Calculated properties

compound  symmetry  lab value  functional  result
LaAg5Ga2  #71  -  DFT (r2SCAN)  magnitude of the Ga quadrupole coupling constant 15.8 MHz; highest ν_NQR(Ga) 8.85 MHz
RbMgTiF6  #74  -  r2SCAN+U  magnitude of the Mg quadrupole coupling constant 6.86 MHz; highest ν_NQR(Mg) 2.05 MHz; Ti-site Vzz 6.31 ×10²¹ V/m²; Ti quadrupolar asymmetry parameter ηQ 0.83; magnitude of the Ti quadrupole coupling constant 37.7 MHz; highest ν_NQR(Ti) 7.48 MHz
KMgVO4  #148  -  DFT (r2SCAN)  magnitude of the Mg quadrupole coupling constant 0.075 MHz; highest ν_NQR(Mg) 0.023 MHz; V-site Vzz -0.88 ×10²¹ V/m²; V quadrupolar asymmetry parameter ηQ 0.00; magnitude of the V quadrupole coupling constant 1.11 MHz; highest ν_NQR(V) 0.237 MHz
LiRuO2  #58  -  DFT (r2SCAN)  magnitude of the Ru quadrupole coupling constant 116 MHz; highest ν_NQR(Ru) 33.2 MHz; O-site Vzz -9.18 ×10²¹ V/m²; O quadrupolar asymmetry parameter ηQ 0.72; magnitude of the O quadrupole coupling constant 5.69 MHz; highest ν_NQR(O) 1.58 MHz
NaSbTe2  R-3m  -  r2SCAN+rVV10  magnitude of the Sb quadrupole coupling constant 22.6 MHz; highest ν_NQR(Sb) 6.77 MHz; Te-site Vzz -0.62 ×10²¹ V/m²; Te quadrupolar asymmetry parameter ηQ 0.00
TaCuGe  #62  -  DFT (r2SCAN)  magnitude of the Cu quadrupole coupling constant 7.41 MHz; highest ν_NQR(Cu) 3.87 MHz; Ge-site Vzz 6.58 ×10²¹ V/m²; Ge quadrupolar asymmetry parameter ηQ 0.06; magnitude of the Ge quadrupole coupling constant 31.2 MHz; highest ν_NQR(Ge) 5.20 MHz
Na3Cu3As2  R-3m  -  DFT (r2SCAN)  magnitude of the As quadrupole coupling constant 5.09 MHz; highest ν_NQR(As) 2.54 MHz
LaGaO3  #127  LaGaO3 (Pnma): quadrupole coupling = 2 MHz (for Ga, for ⁶⁹Ga, by solid-state NMR, on a powder)  DFT (r2SCAN)  magnitude of the Ga quadrupole coupling constant 1.86 MHz; highest ν_NQR(Ga) 0.931 MHz
Mg2AsH  #11  -  DFT (r2SCAN)  magnitude of the H quadrupole coupling constant 0.075 MHz; highest ν_NQR(H) 0.057 MHz
BaTcO4Br  #12  -  r2SCAN+rVV10  magnitude of the Tc quadrupole coupling constant 11.1 MHz; highest ν_NQR(Tc) 1.83 MHz; Br-site Vzz -4.12 ×10²¹ V/m²; Br quadrupolar asymmetry parameter ηQ 0.49; magnitude of the Br quadrupole coupling constant 30.8 MHz; highest ν_NQR(Br) 16.0 MHz
Sr2RuRhGe2  #115  -  DFT (r2SCAN)  magnitude of the Ru quadrupole coupling constant 21.1 MHz; highest ν_NQR(Ru) 6.32 MHz; Rh-site Vzz 3.35 ×10²¹ V/m²; Rh quadrupolar asymmetry parameter ηQ 0.00; Ge-site Vzz -2.02 ×10²¹ V/m²; Ge quadrupolar asymmetry parameter ηQ 0.07
Zr2Ni3Ge  #194  -  DFT (r2SCAN)  magnitude of the Ni quadrupole coupling constant 5.46 MHz; highest ν_NQR(Ni) 2.91 MHz; Ge-site Vzz 0.63 ×10²¹ V/m²; Ge quadrupolar asymmetry parameter ηQ 0.00; magnitude of the Ge quadrupole coupling constant 3.00 MHz; highest ν_NQR(Ge) 0.501 MHz
CsNH2  #1  -  DFT (r2SCAN)  magnitude of the N quadrupole coupling constant 3.84 MHz; highest ν_NQR(N) 3.62 MHz
K2CuF4  #64  -  r2SCAN+U  magnitude of the Cu quadrupole coupling constant 120 MHz; highest ν_NQR(Cu) 60.2 MHz
HfRuPtCu  #47  -  DFT (r2SCAN)  magnitude of the Ru quadrupole coupling constant 79.1 MHz; highest ν_NQR(Ru) 22.4 MHz; Cu-site Vzz -1.79 ×10²¹ V/m²; Cu quadrupolar asymmetry parameter ηQ 0.61; magnitude of the Cu quadrupole coupling constant 9.53 MHz; highest ν_NQR(Cu) 5.05 MHz
Al2GeO4  #40  -  DFT (r2SCAN)  magnitude of the Ge quadrupole coupling constant 84.0 MHz; highest ν_NQR(Ge) 14.0 MHz
CaCo2N2  I4/mcm  -  DFT (r2SCAN)  magnitude of the Co quadrupole coupling constant 33.4 MHz; highest ν_NQR(Co) 6.90 MHz; N-site Vzz -3.34 ×10²¹ V/m²; N quadrupolar asymmetry parameter ηQ 0.68; magnitude of the N quadrupole coupling constant 1.65 MHz; highest ν_NQR(N) 1.52 MHz
Sr2Co(BO3)2  #12  -  r2SCAN+U  magnitude of the Co quadrupole coupling constant 100 MHz; highest ν_NQR(Co) 20.9 MHz; B-site Vzz 2.65 ×10²¹ V/m²; B quadrupolar asymmetry parameter ηQ 0.04; magnitude of the B quadrupole coupling constant 2.60 MHz; highest ν_NQR(B) 1.30 MHz
KTlCaCl6  #163  -  r2SCAN+rVV10  magnitude of the Cl quadrupole coupling constant 24.3 MHz; highest ν_NQR(Cl) 12.4 MHz
Ni4Pd4Cu5  #87  -  DFT (r2SCAN)  magnitude of the Pd quadrupole coupling constant 38.8 MHz; highest ν_NQR(Pd) 10.8 MHz
PdVTe6  #2  -  r2SCAN+rVV10  magnitude of the V quadrupole coupling constant 2.92 MHz; highest ν_NQR(V) 0.560 MHz
Na2SrP4O12  #125  -  DFT (r2SCAN)  magnitude of the Sr quadrupole coupling constant 14.4 MHz; highest ν_NQR(Sr) 2.39 MHz; P-site Vzz -8.18 ×10²¹ V/m²; P quadrupolar asymmetry parameter ηQ 0.60
SrLaAg4  #71  -  DFT (r2SCAN)  magnitude of the La quadrupole coupling constant 20.9 MHz; highest ν_NQR(La) 4.48 MHz; Ag-site Vzz 8.80 ×10²¹ V/m²; Ag quadrupolar asymmetry parameter ηQ 0.09
CoTiRuO6  #163  -  r2SCAN+U  magnitude of the Ti quadrupole coupling constant 5.54 MHz; highest ν_NQR(Ti) 1.19 MHz; Ru-site Vzz 4.88 ×10²¹ V/m²; Ru quadrupolar asymmetry parameter ηQ 0.00; magnitude of the Ru quadrupole coupling constant 54.3 MHz; highest ν_NQR(Ru) 16.3 MHz
PbYGaCl6  #102  -  r2SCAN+rVV10  magnitude of the Ga quadrupole coupling constant 2.24 MHz; highest ν_NQR(Ga) 1.22 MHz
Sc5BS4  #87  -  DFT (r2SCAN)  magnitude of the S quadrupole coupling constant 2.15 MHz; highest ν_NQR(S) 1.11 MHz
Sc3MgGa  #63  -  DFT (r2SCAN)  magnitude of the Ga quadrupole coupling constant 1.96 MHz; highest ν_NQR(Ga) 0.987 MHz
CoTe2I  #2  -  r2SCAN+rVV10  magnitude of the I quadrupole coupling constant 713 MHz; highest ν_NQR(I) 214 MHz
ordered HfGa1.5Al0.5  #65  -  DFT (r2SCAN)  magnitude of the Al quadrupole coupling constant 13.4 MHz; highest ν_NQR(Al) 3.89 MHz
Au2Ga2Al  #194  -  DFT (r2SCAN)  magnitude of the Al quadrupole coupling constant 5.28 MHz; highest ν_NQR(Al) 1.59 MHz
Sr2LaFe3O9  #164  -  r2SCAN+U  magnitude of the La quadrupole coupling constant 20.7 MHz; highest ν_NQR(La) 4.44 MHz
NaBaUO4  #107  -  r2SCAN+U  magnitude of the Ba quadrupole coupling constant 75.1 MHz; highest ν_NQR(Ba) 37.5 MHz